K5NpO4(O2)2 in I-4 by r²SCAN shifted to the HSE06 gap => refractive index at 589 nm (across c) 1.90, refractive index at 589 nm (along c) 2.19
AcAg(SeO3)2 in R-3, #148 by r²SCAN shifted to the HSE06 gap => refractive index at 589 nm (across c) 1.95, refractive index at 589 nm (along c) 1.81
MgSe in P42/mnm, #136 by r²SCAN+rVV10 shifted to the HSE06 gap => refractive index at 589 nm (across c) 2.13, refractive index at 589 nm (along c) 2.12; vs lab value: MgSe (phase not stated): refractive index = 2.42 (at 589 nm), refractive index = 2.44 (at 589 nm)
Yb5O4(SeO3)2Cl3 in C2/m by r²SCAN shifted to the HSE06 gap => refractive index at 589 nm (at 29° from c) 1.83, refractive index at 589 nm (along b) 1.91, refractive index at 589 nm (at 30° from a) 1.93
CsTlPdBr4 in Pmmm, #47 by r²SCAN+rVV10 shifted to the HSE06 gap => refractive index at 589 nm (along a) 1.84, refractive index at 589 nm (along b) 2.13, refractive index at 589 nm (along c) 2.07
MgWO4 in C2/c, #15 by r²SCAN+rVV10 shifted to the HSE06 gap => refractive index at 589 nm (along b) 1.97, refractive index at 589 nm (nearly perpendicular to the ab plane) 2.00, refractive index at 589 nm (at 9° from a) 2.16; vs lab value: MgWO4 (P2/c): refractive index = 1.988 (at 633 nm, least principal value, prism coupler)
AcCuAsH in P3m1, #156 by r²SCAN shifted to the HSE06 gap => refractive index at 589 nm (across c) 4.56, refractive index at 589 nm (along c) 5.40
YAg2IO6 in R-3 by r²SCAN shifted to the HSE06 gap => refractive index at 589 nm (across c) 2.07, refractive index at 589 nm (along c) 2.03
BaRhTaO6 in P312, #149 by r²SCAN shifted to the HSE06 gap => refractive index at 589 nm (across c) 0.91, refractive index at 589 nm (along c) 2.54
BaSi2TeO8 in C2/m, #12 by r²SCAN shifted to the HSE06 gap => refractive index at 589 nm (at 28° from a) 1.70, refractive index at 589 nm (along b) 1.70, refractive index at 589 nm (at 24° from c) 1.77
Rb2NaFeO3 in Cmme, #67 by r²SCAN+U shifted to the HSE06 gap => refractive index at 589 nm (along a) 1.84, refractive index at 589 nm (along b) 1.84, refractive index at 589 nm (along c) 1.83
Mn3Cr2Ti(PO4)6 in P1, #1 by r²SCAN+U shifted to the HSE06 gap => refractive index at 589 nm (at 52° from a) 1.84, refractive index at 589 nm (nearly perpendicular to the ac plane) 1.90, refractive index at 589 nm (at 24° from c) 1.96
Li4RaB2N4 in C2/c, #15 by r²SCAN shifted to the HSE06 gap => refractive index at 589 nm (at 26° from c) 1.96, refractive index at 589 nm (along b) 2.10, refractive index at 589 nm (at 10° from a) 2.12
La3O2F5 in Pnma, #62 by r²SCAN shifted to the HSE06 gap => refractive index at 589 nm (along a) 1.75, refractive index at 589 nm (along b) 1.73, refractive index at 589 nm (along c) 1.73
C16H11Cl2NOS in P-1, #2 by r²SCAN+rVV10 shifted to the HSE06 gap => refractive index at 589 nm (at 32° from c) 1.74, refractive index at 589 nm (at 29° from b) 1.95, refractive index at 589 nm (at 32° from a) 2.03
CsPaTe2Cl in P21/m, #11 by r²SCAN+rVV10 shifted to the HSE06 gap => refractive index at 589 nm (at 9° from a) 2.14, refractive index at 589 nm (nearly perpendicular to the ab plane) 2.31, refractive index at 589 nm (along b) 2.50